| compound | unit cell volume, measured |
|---|---|
| TbH3(CO2)3 (R3m, hexagonal axes, 39 atoms per cell, powder X-ray diffraction) | 374.4 Å³, or 9.60 Å³ per atom |
| NdS (rocksalt, Fm-3m, Z = 4, powder XRD) | 184.6 Å³, or 23.08 Å³ per atom |
| SrBPO5 (P3221, Z = 3, diffraction) | 282 Å³, or 11.75 Å³ per atom |
| LaRh2 (Fd-3m, Z = 8, diffraction) | 443.8 Å³, or 18.49 Å³ per atom |
| YbSi3 (I4/mmm, 32 atoms per cell, 293 K, diffraction) | 547.3 Å³, or 17.10 Å³ per atom |
| C10H4Fe2O7S (P-1, 48 atoms per cell, 298 K, diffraction) | 677.2 Å³, or 14.11 Å³ per atom |
| LiPPbO4 (Pna21, Z = 8, 296 K, diffraction) | 744.8 Å³, or 13.30 Å³ per atom |
| SmIO (P4/nmm, Z = 2) | 147.7 Å³, or 24.61 Å³ per atom |
| SbPd2 (Cmc21, Z = 8, X-ray diffraction) | 404.2 Å³, or 16.84 Å³ per atom |
| KHgC3N3O3 (Pnma, Z = 4, diffraction) | 718.7 Å³, or 16.33 Å³ per atom |
| Eu3TaAs3O (Pnma, 32 atoms per cell, diffraction) | 860.3 Å³, or 26.89 Å³ per atom |
| Pt3Fe (L1_2, Pm-3m, 4 atoms per cell) | 58.01 Å³, or 14.50 Å³ per atom |
| TiPo (NiAs type, P63/mmc, 4 atoms per cell, 298 K) | 90.66 Å³, or 22.66 Å³ per atom |
| PtAl2 (cubic, Fm-3m, Z = 4) | 207.7 Å³, or 17.31 Å³ per atom |
| Cu4As2O9 (Pnma, 60 atoms per cell, diffraction) | 729.9 Å³, or 12.17 Å³ per atom |
| DyInRh (P-62m, 9 atoms per cell, diffraction) | 187.5 Å³, or 20.84 Å³ per atom |
| H12PdC6N2O4 (P-1, 50 atoms per cell, 123 K, diffraction) | 429.9 Å³, or 8.60 Å³ per atom |
| CaCN2 (CsCl2I type, R-3m, hexagonal axes, 12 atoms per cell) | 173.2 Å³, or 14.43 Å³ per atom |
| Co2SiO4 (Pnma, Z = 4, diffraction) | 295.7 Å³, or 10.56 Å³ per atom |
| Cs3Cu2I5 (Pnma, 40 atoms per cell, diffraction) | 1704 Å³, or 42.61 Å³ per atom |
| BH5C5BrNF4 (C2/c, Z = 4, 273 K, diffraction) | 845.7 Å³, or 12.44 Å³ per atom |
| Ba2CuGe2O7 (tetragonal, non-centrosymmetric, P-421m, Z = 2, X-ray diffraction) | 390.3 Å³, or 16.26 Å³ per atom |
| NiFe2O4 (trevorite, spinel, Fd-3m, Z = 8, 298 K, X-ray diffraction) | 579.9 Å³, or 10.36 Å³ per atom |
| U2O2Te (tetragonal, I4/mmm, 10 atoms per cell) | 196 Å³, or 19.60 Å³ per atom |